First-principles data

With GW (G₀W₀@r²SCAN), we obtain for Rb₂AsGeH [P2₁/m] (at the lattice parameters of Rb₂AsSnH) a calculated bandgap of 0.76 eV. With r²SCAN+U, we obtain for KYbFeO3 [Cmcm] a calculated bandgap of 0.45 eV. Calculations on Hg₄MnIn₂Te₈ [I4̄m2] with HSE06 yield a calculated bandgap of 1.17 eV. Calculations on Li2O [Fm-3m] (on the r2SCAN structure) with PBE0 yield a calculated bandgap of 7.39 eV. Experiment gives Li2O (Fm-3m) a band gap of 8.0 eV. With HSE06, we obtain for Rb₃KSb₂O₅ [Cm] a calculated bandgap of 4.07 eV. Calculations on HfMnB₄ [Cmmm] with r2SCAN yield a calculated bandgap of 0.00 eV. With HSE06, we obtain for A-La₂O₃ ([11̄00]–[0001] shear strain: +3%) a calculated bandgap of 5.25 eV. Measurements on unstrained La2O3 (P-3m1) find a band gap of 6.0 eV (approximate). With HSE06, we obtain for modderite (CoAs) a calculated bandgap of 0.00 eV. When it is measured, the band gap is 0 eV (a metal, no gap). With HSE06, we obtain for C₁₂H₇N₂O₇Pr [Cc] (remark: 4f levels left out) a calculated bandgap of 3.04 eV. With HSE06, we obtain for Sr₂PaNpO₈ [P2/m] a calculated bandgap of 2.56 eV. Calculations on CuInSTe [I2₁2₁2₁] with TPSSh yield a calculated bandgap of 0.54 eV. Calculations on MgNiIr2 [C2/m] with HSE06 yield a calculated bandgap of 0.00 eV. Calculations on AgBiOTe [P4/nmm] with HSE06 yield a calculated bandgap of 0.59 eV. With HSE12, we obtain for Rb₂MgI₂Cl₂ [I4/mmm] a calculated bandgap of 4.70 eV. With HSE06, we obtain for Al₅Nb₃O₁₂ [P3̄c1] a calculated bandgap of 2.58 eV. Calculations on InAl₂As₃ [P3m1] with r²SCANh yield a calculated bandgap of 1.88 eV. With HSE06, we obtain for Cs₃YBi₂S₆ [C2/m] a calculated bandgap of 2.67 eV. Calculations on RhCdAuZn₃ [I4/mmm] with HISS yield a calculated bandgap of 0.00 eV. With evGW@r²SCAN, we obtain for NiRe₂O₈ [P3̄m1] ((0001) biaxial strain, ε = +1%) a calculated bandgap of 6.11 eV. With r²SCAN+rVV10, we obtain for Zn2SnSe4 [P-42m] a calculated bandgap of 0.84 eV. Calculations on SrIn₂Ge [P4/mmm] with HSE06 yield a calculated bandgap of 0.00 eV. Calculations on Fe₃AlInSi₃ [P1̄] (under biaxial strain of +2% in the (001) plane, other dimensions fixed) with PBEsol0 (remark: doubtful) yield a calculated bandgap of 1.54 eV. Calculations on NaGdCu6O8 [Pm-3] with r²SCAN+U yield a calculated bandgap of 0.86 eV. Calculations on TiNi5Cu2 [I4/mmm] (+1.6% biaxial strain in the (001) plane, other dimensions held) with HSE06 yield a calculated bandgap of 0.00 eV. With r2SCAN, we obtain for a (110)-oriented TiRhCoZn surface [F4̄3m] (4.2 Å thick) a calculated bandgap of 0.00 eV. Calculations on Ru₃AgCu₂ [P3m1] with r2SCAN yield a calculated bandgap of 0.00 eV. With HSE06, we obtain for CaLaGa₃S₇ [P2₁] a calculated bandgap of 3.33 eV. Calculations on Bi2Sn3Te6 [R-3m] with HSE06 yield a calculated bandgap of 0.56 eV. Calculations on Sc2SO5 [P1] (at 5 GPa) with HSE06 yield a calculated bandgap of 5.04 eV. Calculations on Rb₂NaRhI₆ [P3̄m1] with DD-r²SCANH yield a calculated bandgap of 3.15 eV. With DD-r²SCANH with spin-orbit coupling, we obtain for xanthoconite Ag₃AsS₃ a calculated bandgap of 2.92 eV. As measured, Ag3AsS3 (R3c) has a band gap of 2.0 eV (approximate). Calculations on MoPtNi₂ [I4/mmm] with HSE12s yield a calculated bandgap of 0.00 eV.